Compound & Space group & System & Functional & Remark & Result & lab value \\
\hline
Sc3SnTe2 & C2/m & - & r²SCAN+rVV10 & - & density of states at the Fermi level 0.38 per eV per atom & - \\
Ti6CN & P-31c & - & DFT (r2SCAN) & - & per-axis rms displacement of Ti atoms from equilibrium at 298 K 0.073 Å; per-axis rms displacement of C atoms from equilibrium at 298 K 0.076 Å; per-axis rms displacement of N atoms from equilibrium at 298 K 0.073 Å & - \\
Mg2GeSe4 & Pnma & - & HSEsol & - & theoretical min. direct gap 2.54 eV & band gap 2.02 eV (orthorhombic, single crystal) \\
Ti3NbSn2N2 & P3m1 & - & DFT (r2SCAN) & - & ΔE_f -1.0 eV per atom & - \\
RhBaK2O4 & I-4m2 & - & DFT (r2SCAN) & - & zz component of the Ba electric-field-gradient tensor in its principal axis system -1.67 ×10²¹ V/m²; EFG asymmetry parameter η at the Ba site 0.00; magnitude of e²qQ/h at the Ba site 9.54 MHz; Ba NQR frequency ν_NQR (highest line) 4.77 MHz; zz component of the Rh electric-field-gradient tensor in its principal axis system 13.0 ×10²¹ V/m²; EFG asymmetry parameter η at the Rh site 0.00 & - \\
NiLa4O8 & Cmmm & oxygen vacancy, 4j site at (0, 0.31, 0.5), in equilibrium with the host's decomposition products & r²SCAN with HSE06 band edges & further charges may be stable; By its imaginary polar vibration the perfect crystal would distort at 0 K, and these numbers are for the undistorted form & formation energy (charge +2, Fermi level at VBM) -1.58 eV; formation energy (charge +1, Fermi level at VBM) -0.48 eV & - \\
TiNi2Ga & P4/mmm & -0.8% biaxial strain in the (001) plane & DFT (LDA) & - & electronic DOS in a window of about ±0.2 eV centered on the Fermi energy 0.823 states/eV per atom; mean Fermi speed 2.780 10⁵ m/s & - \\
Ba2Ge & Pnma & (010) surface, ending in Ba2Ge over Ba2Ge & DFT (r2SCAN) & - & isotropic surface stress f (tensile positive) 0.3 N/m & - \\
cobalt & P6/mmm & - & DFT (LDA) & - & magnetic moment per atom 1.6 μB per atom & Co (P63/mmc): saturation moment per atom 1.72 μB (bulk) \\
maleevite (BaSi2B2O8) & - & holes in the valence band & r²SCAN + spin-orbit coupling & The holes are so heavy that they may hop rather than move in bands, which the calculation assumes & 600 K Seebeck coefficient when doped to 1e+18 carriers per cubic centimeter 797 μV/K; 600 K Seebeck coefficient when doped to 1e+19 carriers per cubic centimeter 599 μV/K; 600 K Seebeck coefficient when doped to 1e+20 carriers per cubic centimeter 400 μV/K; 600 K Seebeck coefficient when doped to 1e+21 carriers per cubic centimeter 199 μV/K & - \\
Mn3ZnC & Pm-3m & - & DFT (r2SCAN) & - & ⟨q_Bader⟩(Mn) 0.71 e; ⟨q_Bader⟩(Zn) -0.43 e; ⟨q_Bader⟩(C) -1.71 e & - \\
niobium diarsenide & C2/m & - & DFT (r2SCAN) & - & cell length a 9.370 Å; lattice constant b 3.416 Å; lattice parameter c 7.834 Å; crystal density 7.386 g/cm^3; ⟨d_NN⟩ 2.608 Å; lattice parameter β (conventional cell) 119.5 degrees & a = 9.356, b = 3.383, c = 7.797 Å (powder X-ray diffraction, on the paper's own axes), density 7.41 g/cm³ (monoclinic) \\
Sc4GeSe3 & Cmmm & - & DFT (r2SCAN) & - & color coordinate L* 67; CIE a* -6; b* 8; CIELAB chroma C* 10 & - \\
BaGe2P2 & P42mc & at 600 K & DFT (r2SCAN) & - & lattice contribution to the thermal conductivity along a within one grain of size 100 nm 0.82 W/(m·K); b-axis lattice thermal conductivity of a single 100 nm grain 0.82 W/(m·K); grain-interior phonon thermal conductivity parallel to c at 100 nm grain size 0.77 W/(m·K) & - \\
In2Ba4O7 & Cmcm & - & r²SCAN+rVV10 & - & atomic volume 19 Å³ per atom & - \\
Ti3As & P42/n & - & DFT (r2SCAN) & - & modulus of rigidity (G) 73.8 GPa; elastic modulus (E) 188 GPa; Poisson's ratio ν 0.27; crystal density 5.53 g/cm^3; bulk modulus B 139 GPa; A_U 0.01 & - \\
Sn4Rh3MnLa2 & P-4m2 & - & DFT (r2SCAN) & - & resistivity–mean free path product along the worst axis 55.9 ×10⁻¹⁶ Ω m² & - \\
Mo2TaGaTe3 & P21/m & - & r²SCAN+rVV10 & - & ΔE_f -0.2 eV per atom & - \\
GeRuSe & Pmn21 & electrons & HSE06 + spin-orbit coupling & - & 600 K Seebeck coefficient when doped to 1e+18 carriers per cubic centimeter -606 μV/K; 600 K Seebeck coefficient when doped to 1e+19 carriers per cubic centimeter -409 μV/K; 600 K Seebeck coefficient when doped to 1e+20 carriers per cubic centimeter -224 μV/K; 600 K Seebeck coefficient when doped to 1e+21 carriers per cubic centimeter -83 μV/K & - \\
WCa2SrN4 & Pbca & - & MPB, on r²SCAN with the gap of HSE06 & - & smallest distance between the centers of two waveguides for 532 nm light 684 nm & - \\
V5CuK4O15Cl & P4 & - & DFT (r2SCAN) & - & magnetic moment per atom 0.0 μB per atom & - \\
Pd5SrSi3 & Cmcm & - & DFT (r2SCAN) & - & unscreened Drude plasma frequency ħω_p 3.46 eV; smallest eigenvalue of the unscreened plasma frequency tensor 3.10 eV; lowest-energy plasmon 14.95 eV; localised surface plasmon Q factor (−ε_1/ε_2) for 633 nm light 0.39; solar absorptance α_s (opaque) 41 %; visible light transmittance of a 10 nm film 30 % & - \\
BaSi4O9 & P321 & fluorine incorporated on the oxygen sublattice, at (x, y, z) = (0.26, 0.74, 0.68), Wyckoff 6g & r²SCAN with HSE06 band edges & - & (+/-) transition level above the valence band 5.07 eV; (+/-) transition level below the conduction band 1.38 eV & - \\
Al2AuRh & Amm2 & - & DFT (r2SCAN) & - & spectral width of the indefinite-permittivity range 0.00 eV; avg. Im ε_inter for λ from 800 to 2500 nm 38 & - \\
Al12Ru4Y3 & P63/mmc & - & DFT (r2SCAN) & - & magnetic moment per atom 0.0 μB per atom & - \\
Ga2Mg2La & I4/mmm & - & DFT (r2SCAN) & metallic, and in good metals electrons carry most of the heat & bulk modulus divided by modulus of rigidity 1.30; longitudinal speed of sound 5.02 km s⁻¹; sound velocity v_T (shear mode) 3.09 km s⁻¹; average acoustic velocity 3.41 km s⁻¹; Debye temperature 358 K; lower limit of lattice thermal conductivity 0.77 W/(m·K) & - \\
C16H15N3S2 & P-1 & - & r²SCAN+rVV10 & - & formation energy relative to the convex hull 234 meV/atom; crystal binding energy relative to isolated atoms 4.94 eV per atom; crystal density 1.43 g/cm^3 & - \\
Sn3PtSr3 & C2/m & - & DFT (r2SCAN) & - & Pt–Sn nearest-neighbor distance 2.74 Å; closest Sn–Sn contact distance 2.94 Å; Sr–Sn nearest-neighbor distance 3.34 Å; Sr–Pt nearest-neighbor distance 3.36 Å & - \\
Nb2NiMg2O8 & C2/c & temperature: 300 & hybrid DFT (HSE06) & - & HSE06-BTE ratio of four-phonon to total scattering for heat-conducting modes at T = 300 K 6.0 %; Λ_50 at 300 K (phonon BTE, HSE06) 30.6 nm & - \\
CrFeCoAl & F-43m & - & DFT (r2SCAN) & - & Cr–Co nearest-neighbor distance 2.49 Å; Cr–Fe nearest-neighbor distance 2.49 Å; Fe–Al nearest-neighbor distance 2.49 Å & - \\
CrSnAsO6 & P42nm & - & r²SCAN+U & - & VB1–VB2 splitting in the spin channel of the VBM 0.00 eV & - \\
Ir2SrO6 & P-31m & - & SevenNet-0 (machine-learned potential) & - & min. optical phonon freq. at Γ (imag. as negative) 90.99 cm-1 & - \\